Computed values

phase III potassium nitrate
functional: r2SCAN meta-GGA
powder d_eff: 1.13 pm/V
maximum SHG coefficient d for parallel pump and harmonic polarizations: 1.63 pm/V
Miller's delta: 0.703 pm/V

Zr2FeAs (space group P21/m)
functional: r2SCAN meta-GGA
mean Zr Bader volume: 15.4 Å^3
mean Fe Bader volume: 19.0 Å^3
mean As Bader volume: 22.8 Å^3

NiAuPd3In (space group P-6m2)
functional: PET-OMat-S (machine-learned potential)
E_form: -0.17 eV atom⁻¹

CuCrO2 (space group C2/m)
functional: r²SCAN+U
atomic volume: 10.9 Å³ per atom
expt.: CuCrO2 (R-3m): volume = 10.91 Å³/atom (diffraction)

L12 Pd3Sn (space group Pm-3m), +1% biaxial strain in the (110) plane
functional: PBEsol+DMFT
largest lasting magnetic moment of any d shell in the paramagnetic regime: 0.000 μ_B
max. d-shell μ_inst: 0.674 μ_B
mass enhancement m*/m: 1.027

La2PdPt (space group Amm2), (100) surface, ending in LaPt over LaPd
functional: r2SCAN meta-GGA
work function φ: 2.96 eV

K6SbF12 (space group R-3)
functional: r2SCAN meta-GGA
total spin magnetic moment with spin-orbit coupling: 1.00 μB per formula unit

Ti8MoBi2 (space group C2/m)
functional: r2SCAN meta-GGA
plasma frequency: 1.35 eV
√⟨v_F²⟩: 1.50 ×10⁵ m/s
resistivity–mean free path product (ρλ): 43.9 ×10⁻¹⁶ Ω m²
minimum plasma frequency: 1.30 eV
Drude plasma energy (maximum over directions): 1.39 eV
product of resistivity and electron mean free path along the most favourable axis: 41.1 ×10⁻¹⁶ Ω m²

Sc3PtAu2 (space group P4/mmm)
functional: r2SCAN meta-GGA
distance between the nearest scandium and platinum atoms: 2.85 Å
distance between the nearest scandium and gold atoms: 2.92 Å

Rh3PdSn2 (space group Cmmm)
functional: r2SCAN meta-GGA
reflectance at 450 nm: 55 %
reflectance at 550 nm: 55 %
reflectance at 633 nm: 58 %
reflectance at 650 nm: 58 %

TaFe2Pd (space group P4/mmm)
functional: r2SCAN meta-GGA
absorption cross section per particle volume (C_abs/V) for a small sphere immersed in water, 400 to 700 nm: 8.0 μm²/μm³
absorption cross section per particle volume (C_abs/V) for a small sphere immersed in water, 700 to 1350 nm: 3.7 μm²/μm³

B20 ruthenium monosilicide, vanadium at the Ru position, 1 out of 16
functional: DFT-LDA
remark: doubtful
ΔE_sub: 0.51 eV